Al<sub>5</sub>SbAs<sub>4</sub> (space group Immm, no. 71) was studied in PBEsol (remark: without LO-TO splitting), where its highest zone-center phonon frequency equals 323 cm-1.
Sn<sub>2</sub>CdPbSe<sub>4</sub> (space group P2/m, no. 10) (+1.5% uniaxial strain along [100]) was studied in PET-MAD-S 1.6 (machine-learned potential) (remark: without LO-TO splitting), where its highest zone-center phonon frequency equals 147 cm-1.
Al<sub>5</sub>InP<sub>6</sub> (space group C222, no. 21) was studied in PET-OMAD-S (machine-learned potential) (remark: without LO-TO splitting), where its highest zone-center phonon frequency equals 436 cm-1.
Within PBEsol, Ag<sub>3</sub>Pt (space group I4/mmm, no. 139) (remark: without LO-TO splitting) is found to have a highest zone-center phonon frequency of 190 cm-1.
Within PBEsol, CaSrSe<sub>6</sub> (space group P-4, no. 81) (remark: without LO-TO splitting) is found to have a highest zone-center phonon frequency of 239 cm-1.
Within PBEsol+U, MoNiSr<sub>2</sub>O<sub>6</sub> (space group I4/m, no. 87) (remark: without LO-TO splitting) is found to have a highest zone-center phonon frequency of 812 cm-1.
Within MACE-MPA-0 (machine-learned potential), In5AlSb3As3 (space group P3m1) (remark: without LO-TO splitting) is found to have a highest zone-center phonon frequency of 295 cm-1.
Fe<sub>3</sub>CrNb<sub>2</sub> (space group P6<sub>3</sub>/mmc, no. 194) was studied in PBEsol (remark: without LO-TO splitting), where its highest zone-center phonon frequency equals 329 cm-1.
SnZrNi<sub>2</sub>O<sub>6</sub> (space group R3, no. 146) was studied in r²SCAN+U (remark: without LO-TO splitting), where its highest zone-center phonon frequency equals 714 cm-1.
Al<sub>2</sub>CuNi<sub>3</sub> (space group P3m1, no. 156) was studied in HSE06 (remark: without LO-TO splitting), where its highest zone-center phonon frequency equals 383 cm-1.
Ag<sub>2</sub>PdMg<sub>4</sub> (space group R-3m, no. 166) was studied in SevenNet-0 (machine-learned potential) (remark: without LO-TO splitting), where its highest zone-center phonon frequency equals 238 cm-1.
Within PBEsol, In<sub>2</sub>RuZr<sub>6</sub> (space group P-62m, no. 189) (remark: without LO-TO splitting) is found to have a highest zone-center phonon frequency of 202 cm-1.
Within PET-OMAD-S (machine-learned potential), stannite SnCdCu<sub>2</sub>S<sub>4</sub> (space group I-42m, no. 121) (remark: without LO-TO splitting) is found to have a highest zone-center phonon frequency of 335 cm-1.
AlFe<sub>2</sub>Ta (space group P4/mmm, no. 123) (on the lattice of VFe2Al) was studied in HSE06 (remark: without LO-TO splitting), where its highest zone-center phonon frequency equals 464 cm-1.
CaRh2 (space group Fd-3m) was studied in r2SCAN (remark: without LO-TO splitting), where its highest zone-center phonon frequency equals 259 cm-1.
calcite-type MgCO<sub>3</sub> (at 15 GPa) was studied in PET-OMAD-S (machine-learned potential) (remark: without LO-TO splitting), where its highest zone-center phonon frequency equals 1500 cm-1. Measurements on MgCO3 (R-3c) at ambient pressure find a highest zone-centre phonon of 1446 cm⁻¹ (single crystal, Raman).
Within PBEsol, RuTiLiP (space group F-43m, no. 216) (remark: without LO-TO splitting) is found to have a highest zone-center phonon frequency of 462 cm-1.
HfGeO<sub>4</sub> (space group I4<sub>1</sub>/a, no. 88) was studied in SevenNet-l3i5 (machine-learned potential) (remark: without LO-TO splitting), where its highest zone-center phonon frequency equals 752 cm-1.
Within SevenNet-l3i5 (machine-learned potential), Ta7Cr (space group R-3m) (remark: without LO-TO splitting) is found to have a highest zone-center phonon frequency of 203 cm-1.
Within PET-OMat-S (machine-learned potential), AlMn<sub>2</sub>Mo (space group Fm-3m, no. 225) (remark: without LO-TO splitting) is found to have a highest zone-center phonon frequency of 349 cm-1.
Within MACE-MPA-0 (machine-learned potential), ZnCuPtSc (space group F-43m, no. 216) (remark: without LO-TO splitting) is found to have a highest zone-center phonon frequency of 220 cm-1.
Within r²SCAN+U, CoSiF<sub>6</sub> (space group R-3, no. 148) (remark: without LO-TO splitting) is found to have a highest zone-center phonon frequency of 705 cm-1.
Sn3SSeTe (space group Cm) was studied in MACE-MPA-0 (machine-learned potential) (remark: without LO-TO splitting), where its highest zone-center phonon frequency equals 196 cm-1.
Within r²SCAN+U, LaNbVO6 (space group C2) (remark: has imaginary modes; without LO-TO splitting) is found to have a highest zone-center phonon frequency of 735 cm-1.
BaCaAg2As2 (space group P-3m1) (+1% biaxial strain in the (11-20) plane) was studied in PBEsol (remark: without LO-TO splitting), where its highest zone-center phonon frequency equals 194 cm-1.
CoSr<sub>2</sub>O<sub>2</sub>Cl<sub>2</sub> (space group I4/mmm, no. 139) was studied in r²SCAN+U (remark: without LO-TO splitting), where its highest zone-center phonon frequency equals 515 cm-1.
Na<sub>2</sub>Si<sub>2</sub>O<sub>5</sub> (space group I4<sub>1</sub>, no. 80) was studied in r2SCAN (remark: without LO-TO splitting), where its highest zone-center phonon frequency equals 1100 cm-1.
CO<sub>2</sub> (space group R-3c, no. 167) was studied in rVV10 (remark: without LO-TO splitting), where its highest zone-center phonon frequency equals 2312 cm-1. When CO2 (alpha-CO2 (cubic), Pa-3) is measured, the highest zone-centre phonon is 2344 cm⁻¹ (film, 65 K, infrared transmission spectroscopy).
Within MACE-MPA-0 (machine-learned potential), Cd<sub>2</sub>Si<sub>2</sub>PSb<sub>3</sub> (space group C2, no. 5) (remark: without LO-TO splitting) is found to have a highest zone-center phonon frequency of 351 cm-1.
Within PBEsol, Ga<sub>3</sub>PSb<sub>2</sub> (space group P3m1, no. 156) (remark: without LO-TO splitting) is found to have a highest zone-center phonon frequency of 339 cm-1.
Within r2SCAN, loellingite FeAs<sub>2</sub> (remark: without LO-TO splitting) is found to have a highest zone-center phonon frequency of 338 cm-1.
Within SevenNet-l3i5 (machine-learned potential), Sc<sub>2</sub>MgGeO<sub>6</sub> (space group P-3m1, no. 164) (-1.6% biaxial strain in the (0001) plane) (remark: without LO-TO splitting) is found to have a highest zone-center phonon frequency of 786 cm-1.